DFT results

compound & space group & case & functional & bulk elastic modulus [GPa] & expt. \\
\hline
LaY$_2$GaN & P4/mmm & - & DFT (r2SCAN) & 85 & - \\
CrVO4-type TiPO$_4$ & - & - & DFT (r2SCAN) & 105 & bulk modulus = 72 GPa (single crystal, room-temperature X-ray diffraction under pressure) \\
LiZn2GaS4 & I-42m & - & MACE-MPA-0 (machine-learned potential) & 59 & - \\
ZrTiTe$_6$ & Pm & - & r²SCAN+rVV10 & 35 & - \\
BaPdCuAl & R3m & - & PET-OMat-S (machine-learned potential) & 51 & - \\
NbTeSe & R3m & - & r²SCAN+rVV10 & 41 & - \\
Ca2TiVO6 & P21/c & - & r²SCAN+U & 190 & - \\
Cs$_2$BiSbTe$_4$ & Pm & (1,1) superlattice & PET-OMat-S (machine-learned potential) & 24 & - \\
BaSrF4 & P4/mmm & - & DFT (r2SCAN) & 67 & - \\
BaCu4P10 & R3m & - & DFT (r2SCAN) & 83 & - \\
Pb(AsF$_6$)F & P$\bar{1}$ & - & r²SCAN+rVV10 & 41 & - \\
LiAlB$_2$O$_5$ & C2/c & - & DFT (r2SCAN) & 61 & - \\
Hf$_3$Zr$_3$Ru$_4$Ir$_2$ & P4/mmm & (1,1) superlattice & SevenNet-0 (machine-learned potential) & 192 & - \\
SrCaF$_2$ & R$\bar{3}$m & - & DFT (LDA) & 57 & - \\
ZnAg5 & P4/mmm & - & PET-OMAD-S (machine-learned potential) & 113 & - \\
BaBi2O4 & C2/c & - & DFT (r2SCAN) & 17 & - \\